Calculated properties

Task: estimate the DFT (r2SCAN) result for Sr3Sc2O5I2 (Cmcm).
Answer: magnetization M 0.00 μB per atom

Task: estimate the DFT (r2SCAN) result for LiSrN₂ (Pnma, No. 62) (remark: the magnetic order is undecided).
Answer: largest site-resolved magnetic moment 0.24 μB, saturation magnetisation μ_0M_s 0.20 T, absolute DOS spin polarization at EF 50 % and energy by which FM order is favored over the best competing order 0.0 meV per magnetic atom

Q: What does DD-r²SCANH with spin-orbit coupling give for Sr3Sc3(BO3)5 (R3)?
A: The calculated Eg is 7.54 eV.

Task: estimate the PBEsol+D3 result for a two-dimensional structure of BN.
Answer: frequency of the lowest Γ-point optical mode (negative values denote imaginary frequencies) 799.4 1/cm

Q: What does r²SCAN+rVV10 give for BiOBr (Pnma)?
A: The mean atomic volume is 21.7 Å^3/atom.
When BiOBr (P4/nmm) is measured, the volume is 20.64 Å³/atom (diffraction).

Q: What does r²SCAN with spin-orbit coupling in second variation give for K₂ZnMnF₆ (P4/mmm, No. 123)?
A: The μ_orb of the most magnetic atom (r2SCAN) is 0.000 μB.

Task: estimate the DFT-PBEsol result for zinc-blende BeTe.
Answer: lattice parameter a 5.612 angstrom, theoretical density 5.133 g cm⁻³, mean nearest-neighbor separation 2.430 angstrom and avg. distance from Be to its 4 NNs 2.430 angstrom
In the lab, BeTe (F-43m) shows a = 5.626 Å (sphalerite, 298 K) and a density of 5.09 g/cm³.

Q: What does DFT (r2SCAN) give for Sr2Ca2Pd (P4/mmm)?
A: The theoretical density is 2.98 g cm⁻³, the energy above the convex hull of competing phases is 41 meV per atom, the cohesive energy per atom is 2.66 eV/atom and the DOS at the Fermi level is 0.68 per eV per atom.

Task: estimate the r²SCAN+rVV10 result for AgI-IV.
Answer: mean atomic volume 31.1 Å^3/atom
Experiment gives AgI (P6mm) a volume of 34.45 Å³/atom (diffraction).

Q: What does r²SCAN+U give for Ni₄Mn₅F₁₈ (P321, No. 150)?
A: The mean atomic volume is 12.0 Å^3/atom.

Task: estimate the BLYP result for Pt (Fm-3m, No. 225) (under +1.2% shear between [110] and [001]).
Answer: electronic DOS in a window of about ±0.2 eV centered on the Fermi energy 2.060 states/eV per atom, average vF 3.648 10⁵ m/s, isotropically averaged Drude plasma energy 7.872 eV, orientation-averaged ρλ product 3.896 10⁻¹⁶ Ω m², strain energy per atom 0.151 meV per atom and shearing stress (τ) 0.388 GPa
Experiment gives unstrained Pt (Fm-3m) a plasma energy of 6.6 eV (300 K, infrared Drude fit).

Task: estimate the PET-MAD-S 1.6 (machine-learned potential) result for zinc-blende ZnSe (F-43m, No. 216) (+0.8% isotropic strain within the (001) plane) (remark: without LO-TO splitting).
Answer: highest phonon wavenumber at q = 0 (without LO–TO splitting) 206 1/cm
In experiments on unstrained ZnSe (zinc blende, F-43m), the highest zone-centre phonon is 205 cm⁻¹ (powder, 300 K, Raman scattering).